DFT results

At the r²SCAN level, Y4RhIn (F-43m) shows a ⟨V_Bader⟩(Y) of 21.3 Å3, a ⟨V_Bader⟩(Rh) of 36.2 Å3 and a ⟨V_Bader⟩(In) of 37.4 Å3.
According to r²SCAN, Ti4 Zr1 (I4/m) has a ⟨V_Bader⟩(Zr) of 22.9 Å3 and a ⟨V_Bader⟩(Ti) of 17.2 Å3.
At the r²SCAN level, Fe3 In1 O12 Sr4 (Im-3m) shows a magnon bandwidth W of 224 meV.
According to r²SCAN, Cd3 Hg2 Se5 (R3m) has a unit-cell edge length a of 4.355 Å and a unit cell dimension c of 53.20 Å.
At the r²SCAN level, Ir2 Sn2 Sr3 (Pbcm) shows a D(E_F) of 0.38 per eV per atom.
According to r²SCAN, Ir5 Mn2 Rh5 (Pmmm) has a DOS near E_F (about ±0.4 eV) of 0.950 states/eV per atom, a near-E_F spin polarization of 26.49 % and a maximum local spin moment of 3.463 μ_B.
As measured, Hf1 Pt1 (Cmcm) has a formation enthalpy of -226 kJ/mol, or -1.171 eV/atom (experimental value quoted from Gachon et al.). At the r²SCAN level, Hf1 Pt1 (P63/mmc) shows a formation energy of -0.98 eV per atom.
At the r²SCAN+rVV10 level, C4H2O4N2 (P21/c) shows a formation energy of -0.68 eV per atom.
Experimentally, ZnTe (ZnS type, F-43m) has a cohesive energy of 109 kcal/mol, or 2.36 eV per atom (atomization enthalpy at 298 K, thermochemical cycle). According to AFQMC on cohesion (with the RPA's size correction), wurtzite ZnTe (P63mc) has an atomisation energy per atom calculated with AFQMC of 2.46 eV per atom and a fraction of the cohesive energy due to electron correlation of 45 %.
At the r²SCAN level, Nb2 Ni1 Ru1 Sn2 (I-42d) shows an in-plane electron effective mass m*_ab of 0.65 m_e and an electron effective mass m_e* along the c direction of 1.4 m_e.
At the r²SCAN+U level, Cr1 Mo1 O6 V1 (P42nm) shows an absolute value of the nuclear quadrupole coupling constant of vanadium of 7.00 MHz, a highest nuclear quadrupole resonance frequency of vanadium of 1.49 MHz, a V_zz(Mo) of -5.63 ×10²¹ V/m², a (V_xx − V_yy)/V_zz at the Mo site of 0.69, an absolute value of the nuclear quadrupole coupling constant of molybdenum of 3.00 MHz and a highest nuclear quadrupole resonance frequency of molybdenum of 0.834 MHz.
At the HSE06 level, MoPd2 (Immm) shows a lowest optical phonon frequency at Γ (imaginary shown as negative) of 141.2 1/cm.